Computed values

crystal; space group; theory; remark; energy of formation [eV per atom]; lab value
IrNi; Pnma, no. 62; r2SCAN meta-GGA; -; 0.04; -
FePtP; P4/nmm; r2SCAN meta-GGA; -; -0.27; -
FeB-type ThSi; -; r2SCAN meta-GGA; -; -0.72; formation enthalpy = -128 kJ/mol (orthorhombic, 298 K)
ordered WSe₀.₅S₁.₅; P-6m2, no. 187; r2SCAN+rVV10; -; -0.83; -
Sr2ZnSb2; Ibam; r2SCAN+rVV10; -; -1.02; -
Bi₂Te₃; Pnma, no. 62; r2SCAN+D3(BJ); -; -0.22; Bi2Te3 (R-3m): formation enthalpy = -77.4 kJ/mol (298 K)
RbF; Cmcm, no. 63; r2SCAN meta-GGA; -; -2.81; RbF (Fm-3m): formation enthalpy = -558 kJ/mol (298 K, thermochemical tables)
SnPt₃Hg₂S₆; P-3m1, no. 164; r2SCAN meta-GGA; -; -0.48; -
PtCoZr₄; P4/mcc, no. 124; r2SCAN meta-GGA; -; -0.49; -
Co₄CN; Fdd2, no. 43; r2SCAN meta-GGA; doubtful; 0.17; -
Ag2AlSnS4; I-4; r2SCAN meta-GGA; -; -0.54; -
zinc-blende GaP; -; PET-OMat (a learned potential that was trained on PBE), at its own relaxed structure and not DFT's; -; -0.42; formation enthalpy = -24.9 kcal/mol (sphalerite, 298 K, from cell with black phosphorus, emf)
ZnFe₄Zr; F-43m, no. 216; r2SCAN meta-GGA; -; -0.06; -
Pt₅Sc₆Ge; P2/m, no. 10; r2SCAN meta-GGA; -; -1.20; -
Hf₃S; Cmcm, no. 63; r2SCAN meta-GGA; -; -0.78; -
RhFeS₄; P2₁/c, no. 14; r2SCAN meta-GGA; -; -0.48; -